First-principles data

Q: What does r2SCAN give for Ac₂TcO₅ (space group I4/m)?
A: The volume is 16 Å³ per atom.

Experiment gives CdTe (wurtzite, P63mc) a band gap of 1.53 eV (nanostructure, micro-photoluminescence).
Q: What does HSE06 give for wurtzite CdTe?
A: The calculated band gap is 1.6 eV.

Task: estimate the r2SCAN result for Rb2ScF5 (space group C2/m).
Answer: elastic constant (C11) 69.8 GPa, elastic constant (C12) 26.8 GPa, elastic constant (C13) 17.4 GPa, elastic constant (C22) 67.3 GPa, elastic constant (C23) 18.5 GPa and elastic constant (C33) 51.1 GPa

Q: What does r2SCAN give for Ca₆Si₂ON (space group Fm-3m)?
A: The states at the Fermi level is 0.49 per eV per atom.

Task: estimate the PBEsol result for alpha-AgGaO₂ (space group R-3m) (remark: doubtful).
Answer: hole mass (harmonic mean over directions) 0.650 m_e

Q: What does HSE06 give for Ca on Al's site next to Ca on Al's site in wurtzite AlN (space group P63mc)?
A: The transition level above valence band (-1/-2) is 1.86 eV and the transition level below conduction band (-1/-2) is 3.74 eV.

Task: estimate the r²SCAN+U result for CeMoBO6 (space group P21/c).
Answer: electrons per atom (filled shells, Ce 5d) 1.0, band centre from the valence band top (filled shells, Ce 5d) -5.25 eV, electrons per atom (filled shells, Ce 4f) 1.2, band centre from the valence band top (filled shells, Ce 4f) -0.26 eV, electrons per atom (filled shells, Mo 4d) 3.3 and band centre from the valence band top (filled shells, Mo 4d) -6.12 eV

Q: What does r2SCAN give for LuTiTaO6 (space group P-31c)?
A: The calculated band gap is 3.7 eV.

Task: estimate the r2SCAN result for the complex formed by interstitial silicon and bismuth at a substitutional site (Siᵢ–Bi_Si) in Si.
Answer: transition level above valence band (+3/+1) 0.13 eV, transition level above valence band (+1/0) 0.49 eV and transition level above valence band (0/-1) 0.65 eV

Q: What does r²SCAN+rVV10 give for ReNCl₄ (space group I4)?
A: The electron density of states mass is 2.2 m_e, the effective density of conduction states at 300 K is 8.1e+19 per cm³, the distance to the next conduction band is 1.78 eV, the hole mass is 2.0 m_e, the hole density of states mass is 5.2 m_e and the effective density of valence states at 300 K is 3e+20 per cm³.

As measured, SrMoO4 (I41/a) has a shear modulus of 33 GPa and a Young's modulus of 87 GPa.
Task: estimate the r2SCAN result for scheelite-type SrMoO₄.
Answer: shear modulus 35.6 GPa and Young's modulus 92 GPa

Q: What does r2SCAN give for Sr(BrO₃)₂ (space group Cc)?
A: The strongest infrared line is 773 cm-1, the strongest infrared line's intensity is 461 km/mol, the total infrared intensity is 3190 km/mol and the highest polar longitudinal frequency is 874 cm-1.

Q: What does r²SCAN+rVV10 give for C22H14Br2N2 (space group Pnc2)?
A: The field gradient Vzz (N) is -9.94 ×10²¹ V/m², the field gradient's asymmetry (N) is 0.36, the quadrupole coupling size (N) is 4.91 MHz, the highest NQR line (N) is 4.13 MHz, the field gradient Vzz (Br) is 76.2 ×10²¹ V/m² and the field gradient's asymmetry (Br) is 0.12.

Task: estimate the r2SCAN result for BiIn₃Te₂ (space group I4/mmm).
Answer: electron phonon coupling lambda 0.61, three lowest branches share of lambda 23 %, superconducting temperature 1.4 K, superconducting temperature anisotropic 1.5 K, superconducting temperature by McMillan's formula 1.6 K and superconducting temperature by Allen and Dynes formula 1.6 K

Task: estimate the MACE-MPA-0+D3(BJ) (machine-learned potential) result for Al4SeS3 (space group Cm).
Answer: shear modulus (Hill average) 23.07 GPa, Young's modulus (Hill average) 58.51 GPa and Poisson's ratio (Hill average) 0.268

Q: What does r2SCAN give for a substitutionally disordered alloy of Zr₅Si₀.₇₅Ga₂.₂₅ (space group P6₃/mcm)?
A: The mean sizes of spin moments in atomic spheres (Zr) is 0.07 μB.

Task: estimate the r²SCAN+rVV10 result for Pnma TiSi(110) on Pbcn CaNb2O6(010) (remark: this method failed a lab check: work of separation).
Answer: work of separation 1.37 J/m²

Q: What does r2SCAN give for V7Ru (space group I4/mmm)?
A: The reflectance at 589 nm is 61.61 %, the refractive index at 589 nm is 3.662, the extinction coefficient at 589 nm is 4.053, the refractive index at 193 nm is 0.709 and the extinction coefficient at 193 nm is 2.463.

Q: What does r2SCAN give for La₂Ru₃IrGe₄ (space group P-4m2)?
A: The reflectance (450 nm) is 40 %, the reflectance (550 nm) is 47 %, the reflectance (633 nm) is 45 % and the reflectance (650 nm) is 45 %.

In experiments on Cs2UO4 (I4/mmm), the density is 6.57 g/cm³ (ceramic, 298 K, theoretical density from X-ray lattice parameters, hot-pressed sample, powder XRD) and the formation enthalpy is -461 kcal/mol (298 K).
Q: What does r2SCAN give for Cs₂UO₄ (space group I4/mmm)?
A: The energy above hull is 0.0 meV/atom, the cohesive energy is 5.44 eV/atom, the density is 6.49 g/cm³ and the formation energy with spin-orbit coupling is -2.869 eV/atom.

Q: What does r2SCAN give for Ba₃CaMg₂ (space group P4/mmm)?
A: The bulk modulus is 14 GPa.

Task: estimate the r²SCAN+rVV10 result for LaAgMgTe₃ (space group P2₁/m).
Answer: rms displacement at 298 K (Mg, a) 0.127 Å, rms displacement at 298 K (Mg, b) 0.127 Å, rms displacement at 298 K (Mg, c) 0.133 Å, rms displacement at 298 K (Te, a) 0.113 Å, rms displacement at 298 K (Te, b) 0.102 Å and rms displacement at 298 K (Te, c) 0.106 Å

Q: What does r²SCAN+U+rVV10 give for Mn(OH)Br (space group C2/m)?
A: The electrons per atom (filled shells, Mn 3d) is 5.2, the band centre from the valence band top (filled shells, Mn 3d) is -2.61 eV, the electrons per atom (filled shells, O 2p) is 5.2, the band centre from the valence band top (filled shells, O 2p) is -4.19 eV, the electrons per atom (filled shells, H 1s) is 0.3 and the band centre from the valence band top (filled shells, H 1s) is -6.73 eV.

Task: estimate the r2SCAN result for Hf₂CrAl (space group P4/mmm).
Answer: calculated band gap with spin-orbit coupling 0.00 eV

Task: estimate the HSE06 result for LaHgO₆I (space group P312).
Answer: calculated band gap 3.3 eV

Task: estimate the r²SCAN+U result for KTi₄Cl₁₁ (space group P1).
Answer: volume 26 Å³ per atom

Task: estimate the LDA result for Ti₈NiCd₃ (space group P4/mmm).
Answer: density of states within about 0.4 eV of the Fermi level 0.875 states/eV per atom

Q: What does HSE06+D3 give for a two-dimensional crystal of HfZrS₄ (space group C2/m) (1-layer)?
A: The calculated smallest direct gap is 2.026 eV.

Q: What does r2SCAN give for LaYTa₂O₈ (space group P2/c) (superlattice, 2/2 stacking)?
A: The electron effective mass is 1.90 electron masses.

Q: What does r²SCAN+rVV10 give for an I-42d CuInSe₂ (103)/I-42d CuGaTe₂ (103) stack, fit 2?
A: The work of separation is 1.37 J/m², the shortest distance across is 2.39 Å and the interface dipole is 0.38 eV.

Task: estimate the r2SCAN result for Sc₅Al₂As (space group I4/mcm).
Answer: mean interband ε2 from 800 to 2500 nm 34

Q: What does LDA give for ZrTiSi₂ (space group Pmmm)?
A: The volume is 16 Å³ per atom.